Computed values

DFT (r2SCAN) run on Ba4Mg(CN2)4F2 in P21/c, calculated at 300 K finished: cutoff frequency for 50% of the phonon heat transport in 100 nm grains = 43 cm^-1
DFT (r2SCAN) run on intermetallic Ta6Mn5Fe in Immm (remark: metallic, and in good metals electrons carry most of the heat) finished: bulk/shear modulus ratio = 2.14, speed of longitudinal sound waves = 5.36 km/s, vt = 2.88 km/s, average acoustic velocity = 3.21 km/s, T_Debye = 396 K, minimum lattice thermal conductivity κ_min = 1.1 W/mK
DFT (r2SCAN) run on barium rhodium aluminum silicide (BaRhAl4Si2) in P4/mmm finished: absorption cross section per unit volume of a small sphere in water from 400 to 700 nm = 13 μm²/μm³, absorption cross section per unit volume of a small sphere in water from 700 to 1350 nm = 5.4 μm²/μm³
r2SCANh run on zinc chromium oxide (ZnCr2O4) in Fd-3m finished: lattice constant a = 8.304 Å [experimental value: a = 8.33 Å (295 K, powder X-ray diffraction)]
DFT (r2SCAN) run on intermetallic La2RuPt in P4/mmm finished: incompressibility = 96 GPa
r2SCAN+rVV10 run on P4S10 in R3c finished: crystallographic density Dx = 1.94 g/cm3, E_compound − E_competing phases = 17 meV/atom, cohesive energy = 3.40 eV per atom [experimental value: P4S10 (P-1): density = 2.03 g/cm³ (298 K)]
r2SCAN+U run on Na6Fe2(CO3)4(SO4) in Fddd finished: density-of-states mass of conduction electrons = 11 m₀, effective density of states in the conduction band at room temperature = 9.2e+20 cm^-3, energy distance to the next-lowest conduction band with the same spin orientation = 0.00 eV, effective mass of holes = 26 m₀, hole DOS effective mass = 17 m₀, hole effective density of states (Nv) at room temperature = 1.8e+21 cm^-3
DFT (r2SCAN) run on Y2Pd2Pt4Si in I4/mmm finished: plasma frequency = 3.85 eV, r.m.s. Fermi speed = 4.88 ×10⁵ m/s, λ × ρ0 = 17.8 ×10⁻¹⁶ Ω m², ωp,min = 3.49 eV, maximum plasma frequency = 4.02 eV, figure of merit ρλ along the optimal transport axis = 16.9 ×10⁻¹⁶ Ω m²
r2SCAN+rVV10 run on nickel platinum telluride (Ni2PtTe6) in C2/m finished: N(EF) including spin-orbit coupling = 0.49 per eV per atom
DFT (r2SCAN) run on RbC2O2 in C2/m finished: highest infrared-active longitudinal optical mode frequency = 1624 cm^-1
DFT (r2SCAN) run on zinc-blende CdS finished: E_hull = 0.0 meV/atom, cohesive energy = 2.82 eV per atom, crystallographic density Dx = 4.72 g/cm3 [experimental value: density = 4.82 g/cm³ (cubic); CdS (P63mc): cohesive energy = 128 kcal/mol]
DFT (r2SCAN) run on intermetallic Sc3NiSn2 in Pnma finished: avg. Bader vol. (Sc) = 13.2 Å^3, avg. Bader vol. (Ni) = 18.7 Å^3, avg. Bader vol. (Sn) = 34.3 Å^3
hybrid DFT (HSE06) run on LiNi2P3O10 in P21/m finished: calculated band-gap energy = 5.65 eV
DFT (r2SCAN) run on CsK2Ga9 in I-4m2 finished: abs(CQ) for K = 2.38 MHz, max. NQR freq. (K) = 1.21 MHz
r2SCAN+U shifted to the HSE06 gap run on radium nickel neptunium oxide (Ra2NiNpO6) in Fm-3m finished: RI (long-wavelength limit) = 2.20, electronic part of the relative permittivity (εel) = 4.85, real part of the complex refractive index at 589 nm = 2.29, constringence = 19, absorption threshold for vertical transitions at α = 1 μm⁻¹ = 3.68 eV, calculated absorption onset energy minus bandgap = 0.26 eV
DFT (r2SCAN) run on calcium gold silicide (Ca3AuSi3) in C2/m finished: unscreened Drude ħω_p = 2.70 eV, smallest principal Drude plasma energy ħω_p = 1.47 eV, lowest plasmon energy ħω_pl = 13.50 eV, solar-weighted absorptance of an optically thick sample = 57 %, light transmittance τv of a 10 nm layer = 30 %, spectral extent of optical hyperbolicity = 0.20 eV